1. NaCrAsO (space group Pmma): HSE theoretical VBM–CBM gap 0.00 eV
2. YGa2 (space group #227): BEEF-vdW theoretical VBM–CBM gap 0.00 eV [measured: YGa2 (C32, P6/mmm): band gap 0 eV (a metal, no gap)]
3. Ag2CdSiSe2Te2 (space group #42): GGA-PBEsol (remark: doubtful: the gap is so narrow that the bands may be crossed or inverted) theoretical VBM–CBM gap 0.03 eV
4. Li2Pb2CuB4O10 (space group #15): HSE theoretical VBM–CBM gap 4.20 eV
5. MnAu2F8 (space group #2): HSE theoretical VBM–CBM gap 1.30 eV
6. Tl2UO2Cl4 (space group #12): HSE theoretical VBM–CBM gap 3.49 eV
7. La2Co2Ge (space group C2/c): HSE theoretical VBM–CBM gap 0.00 eV
8. LiTiRhSn (space group #216), in the unit cell of LiZrRhSn: M06-SX theoretical VBM–CBM gap 1.57 eV
9. TlBiTe2 (space group #160): GW (G₀W₀@HSE06) theoretical VBM–CBM gap 1.07 eV
10. Zr2TiAg (space group #123), in the unit cell of Zr2TiCu: HSE theoretical VBM–CBM gap 0.00 eV
11. ordered Ba0.75Ca0.25Te (space group #123): HSE theoretical VBM–CBM gap 2.25 eV
12. Pd8Au (space group I4/mmm), (100) surface, 4.1 Å film: HSE theoretical VBM–CBM gap 0.00 eV
13. SrLaGa3O7 (space group #35): HSE theoretical VBM–CBM gap 5.04 eV
14. SnBr2 (space group #12): TASK theoretical VBM–CBM gap 2.91 eV [measured: SnBr2 (Pnma): band gap 3.4 eV (powder, 300 K, diffuse reflectance)]
15. Ga3N2P (space group I-4m2): HSE theoretical VBM–CBM gap 0.65 eV
16. InOsO4 (space group #13): HSE theoretical VBM–CBM gap 2.14 eV
17. Ag3Ru4 (space group #166), ε_biax = +2% in the (0001) plane: revTPSS theoretical VBM–CBM gap 0.00 eV
18. Ti2Si(100) slab (space group #140), thickness t = 15.2 Å: HSE12s theoretical VBM–CBM gap 0.00 eV
19. C7H11ClN2O2S (space group P-1): HSE theoretical VBM–CBM gap 4.31 eV
20. GaI2 (space group #8): DSH theoretical VBM–CBM gap 3.70 eV
21. Zr2HfS2Se4 (space group #156), in the unit cell of Zr2PtS2Se4: HISS theoretical VBM–CBM gap 1.21 eV
22. BaScMg2In2 (space group #164): HSE theoretical VBM–CBM gap 0.00 eV
23. EuB2O4Cl (space group #2): HSE theoretical VBM–CBM gap 1.73 eV
24. Zr2Co (space group I4/mcm): MS-B86bl theoretical VBM–CBM gap 0.00 eV [measured: band gap 0 eV (a metal, no gap)]